According to vdW-DF-C09, In2Al2PSb3 (space group R3m) has an atomic volume of 30 Å3/atom.
At the r2SCAN level, a random alloy of TaNbC (space group P-3m1) shows an atomic volume of 14 Å3/atom.
According to GFN1-xTB (tight binding), In4As2PSb (space group I-4) (-1% biaxial strain in the (001) plane) has an atomic volume of 29 Å3/atom.
At the r²SCAN+rVV10 level, BaHgSe2 (space group Pmc21) shows an atomic volume of 31 Å3/atom. Measurements on it find a volume of 30.76 Å³/atom (153 K, diffraction).
At the PBEsol level, Cu4Zn3 (space group Immm) shows an atomic volume of 12 Å3/atom.
According to PBEsol, Cd3Zn2Sn (space group P4/mmm) has an atomic volume of 20 Å3/atom.
At the PBEsol level, CuAgSc2S4 (space group I-4) (1 + 1 superlattice) shows an atomic volume of 22 Å3/atom.
According to r2SCAN, Mn2NF (space group Cmmm) has an atomic volume of 12 Å3/atom.
According to r2SCAN, V2B3 (space group Cmcm) has an atomic volume of 8 Å3/atom. Experimentally, it has a volume of 8.41 Å³/atom (diffraction).
At the PET-OMat-S (machine-learned potential) level, CoPt4Zn (space group P4/mmm) shows an atomic volume of 15 Å3/atom.
At the r²SCAN+U level, Pu2ClF6 (space group Immm) shows an atomic volume of 15 Å3/atom.
According to rVV10, MoTe3S8 (space group R-3m) has an atomic volume of 25 Å3/atom.
At the r2SCAN level, ZnZr6N4 (space group Cmcm) shows an atomic volume of 14 Å3/atom.
According to r2SCAN, Sc2Ni8ZnAu (space group P-4m2) (1 + 1 superlattice) has an atomic volume of 13 Å3/atom.
According to r²SCAN+rVV10, SeOCl2 (space group P21/m) has an atomic volume of 24 Å3/atom.
According to HSE06, BaCoSiO6 (space group P312) (remark: not the ground state) has an atomic volume of 13 Å3/atom.
According to PET-MAD-S 1.6 (machine-learned potential), Mg2AgZnHg2 (space group C2/m) has an atomic volume of 20 Å3/atom.
At the r²SCAN+U level, SrAg2PuCl8 (space group P-1) shows an atomic volume of 29 Å3/atom.
According to r²SCAN+rVV10, In2ZrBr6 (space group P21/c) has an atomic volume of 32 Å3/atom.
At the r2SCAN level, AlGa3Se6 (space group P1) shows an atomic volume of 25 Å3/atom.
According to rev-vdW-DF2, β-GaS (space group P63/mmc) has an atomic volume of 22 Å3/atom. In experiments on it, the volume is 21.57 Å³/atom (diffraction).
At the r2SCAN level, Co4Rh5Zn (space group P4/mmm) shows an atomic volume of 13 Å3/atom.
At the r2SCAN level, Ca3AgIn2 (space group Cmmm) shows an atomic volume of 27 Å3/atom.
At the PBEsol level, Cd2HgZnTe4 (space group Pm) shows an atomic volume of 33 Å3/atom.